[GGA-PBEsol] rock-salt NbC (Fm-3m), at 2.5 GPa: lattice constant a = 4.437 Å, D_calc = 7.979 g/cc, average nearest-neighbor distance = 2.218 Å, min. C–1NN distance = 2.218 Å, maximum first-shell C–neighbour separation r_max = 2.218 Å, change in cell volume = -0.764 %; vs experimental value: NbC (NaCl type, Fm-3m) at ambient pressure: density = 7.85 g/cm³ (X-ray density); NbC (γ, fcc (rock-salt), Fm-3m) at ambient pressure: a = 4.461 Å
[GGA-PBEsol] orthorhombic hafnium trialuminide (Fmmm): lattice constant a = 5.534 Å, b-axis lattice constant = 5.535 Å, c = 8.846 Å, D_calc = 6.359 g/cc, average nearest-neighbor distance = 2.767 Å, mean interatomic distance between hafnium and its 12 nearest neighbouring atoms = 2.891 Å; vs experimental value: HfAl3 (I4/mmm): density = 6.31 g/cm³ (X-ray)
[r²SCAN+D3(BJ)] hexagonal BiTeF (P6_3mc), antimony at the tellurium position, sublattice concentration 1/8: lattice constant a = 4.196 Å, c = 10.38 Å, mean dopant-site bond length (CN = 3) = 2.965 Å, relative variation of the volume per atom = -2.258 %
[GGA-PBEsol] Pb2CdS2Se (P-3m1): lattice constant a = 4.104 Å, c = 10.04 Å, D_calc = 7.591 g/cc, average nearest-neighbor distance = 2.864 Å
[GGA-PBEsol] Sr2RuSnO6 (I4/m), V substituting for Ru, 1 in 4: lattice constant a = 5.570 Å, c = 8.069 Å, mean dopant-site bond length (CN = 6) = 1.912 Å, relative variation of the volume per atom = -0.810 %
[GGA-PBEsol] hexagonal Cu2La (P6/mmm), at 7.5 GPa: lattice constant a = 4.205 Å, c = 3.550 Å, D_calc = 8.125 g/cc, average nearest-neighbor distance = 2.621 Å, min. Cu–1NN distance = 2.428 Å, maximum first-shell Cu–neighbour separation r_max = 2.428 Å; vs experimental value: Cu2La (P6/mmm) at ambient pressure: a = 4.345, c = 3.819 Å (diffraction)
[GGA-PBEsol] tetragonal tin monophosphide (I4mm): lattice constant a = 3.825 Å, c = 5.921 Å, D_calc = 5.737 g/cc, average nearest-neighbor distance = 2.617 Å, minimum interatomic distance = 2.617 Å; vs experimental value: a = 3.831, c = 5.963 Å, density = 5.68 g/cm³ (GeP type, tetragonal, high-pressure phase quenched to ambient, powder X-ray diffraction)
[r²SCAN] tetragonal ZnBa2N2 (I4/mmm): lattice constant a = 4.170 Å, c = 12.94 Å, D_calc = 5.431 g/cc, average nearest-neighbor distance = 2.148 Å; vs experimental value: a = 4.152, c = 13.055 Å (diffraction)